{"formula": "monoclinic La3NiAu", "sg": "C2/m, no. 12", "xc": "r2SCAN meta-GGA", "DOS at the Fermi level [per eV per atom]": 0.75}
{"formula": "hexagonal Mg5Ga6", "sg": "P6_3/mcm, no. 193", "xc": "r2SCAN meta-GGA", "volume-normalised absorption cross-section of a small spherical particle in water over 400–700 nm [μm²/μm³]": 8.1, "volume-normalised absorption cross-section of a small spherical particle in water over 700–1350 nm [μm²/μm³]": 2.6}
{"formula": "Pnnm PtGe2(101) on F-43m AlSb(110)", "xc": "r²SCAN+rVV10", "remark": "this method failed a lab check: work of separation", "work of separation [J/m²]": 1.44}
{"formula": "Laves phase U2Fe3Ge", "sg": "P6_3/mmc, no. 194", "xc": "r2SCAN meta-GGA", "saturation magnetization [T]": 0.25, "Fermi-level spin polarization [%]": -44, "experimental value": "saturation moment per atom = 0.1667 μB (2 K, magnetisation)"}
{"formula": "monoclinic ZrTi2Ni2Pd2As4", "sg": "Pm, no. 6", "xc": "r2SCAN meta-GGA", "number of electrons in occupied 4d states per Pd atom": 9.2, "occupied Pd 4d band center relative to the Fermi level [eV]": -3.76, "number of electrons in occupied 4s states per As atom": 1.6, "occupied As 4s band center relative to the Fermi level [eV]": -12.11, "number of electrons in occupied 4p states per As atom": 3.8, "occupied As 4p band center relative to the Fermi level [eV]": -4.26}
{"formula": "monoclinic ordered Cs1.5K0.5AgSb", "sg": "Pm, no. 6", "xc": "r²SCAN+rVV10", "single-crystal elastic constant C46 [GPa]": 3.5}
{"formula": "trigonal KCoTeO6", "sg": "P312, no. 149", "xc": "r²SCAN+U", "mean atoms-in-molecules (AIM) charge on K [e]": 0.90, "mean atoms-in-molecules (AIM) charge on Co [e]": 1.78, "mean atoms-in-molecules (AIM) charge on Te [e]": 3.38, "mean atoms-in-molecules (AIM) charge on O [e]": -1.01}
{"formula": "monoclinic RhIr2Ga8", "sg": "C2/m, no. 12", "xc": "r2SCAN meta-GGA", "total DOS at the Fermi energy calculated with SOC [per eV per atom]": 0.23}
{"formula": "monoclinic Sr2Zr3O8", "sg": "C2/m, no. 12", "case": "free holes", "xc": "HSE06 with spin–orbit coupling", "largest ratio of power factor to scattering time at 300 K [×10¹⁰ W/(m K² s)]": 13, "largest ratio of power factor to scattering time at 600 K [×10¹⁰ W/(m K² s)]": 21, "largest ratio of power factor to scattering time at 900 K [×10¹⁰ W/(m K² s)]": 23}
{"formula": "trigonal TeAsBr", "sg": "P3m1, no. 156", "xc": "r²SCAN+D3(BJ)", "lowest zone-center optical phonon frequency (negative if imaginary) [cm⁻¹]": 72.88}
{"formula": "monoclinic Ca2AlGeAs", "sg": "P2_1/m, no. 11", "xc": "r²SCAN shifted to the HSE06 gap", "calculated optical absorption onset relative to Eg [eV]": 0.55, "threshold energy for direct absorption of 10 per micrometer [eV]": 1.82, "589 nm absorption coefficient due to k-conserving transitions [per μm]": 20, "ideal PCE at 0.5 μm absorber thickness (direct transitions only) [%]": 4.6}
{"formula": "cubic Na4HF3", "sg": "Pm-3m, no. 221", "xc": "DSH", "calculated band gap [eV]": 9.76}
{"formula": "hexagonal Mn3Sn", "sg": "P6_3/mmc, no. 194", "xc": "r2SCAN meta-GGA", "bulk modulus [GPa]": 76, "experimental value": "bulk modulus = 64.5 GPa (hexagonal kagome, antiferromagnetic, single crystal, 300 K, resonant ultrasound spectroscopy)"}
{"formula": "AlGe2Sb", "sg": "I-42d", "case": "+1.6% biaxial strain in the (001) plane", "xc": "r2SCAN meta-GGA", "lowest zone-center optical phonon frequency (negative if imaginary) [cm⁻¹]": 69.11}
{"formula": "tetragonal AgCuOTe", "sg": "P4/nmm, no. 129", "xc": "r2SCAN meta-GGA", "PDOS(EF) of silver 4d orbitals per eV per atom of Ag": 0.15, "PDOS(EF) of copper 3d orbitals per eV per atom of Cu": 0.17, "PDOS(EF) of oxygen 2p orbitals per eV per atom of O": 0.18, "PDOS(EF) of tellurium 5s orbitals per eV per atom of Te": 0.007, "PDOS(EF) of tellurium 5p orbitals per eV per atom of Te": 0.84}
{"formula": "cubic Ba2CrAmO6", "sg": "Fm-3m, no. 225", "xc": "r²SCAN+U", "calculated band gap [eV]": 0.82}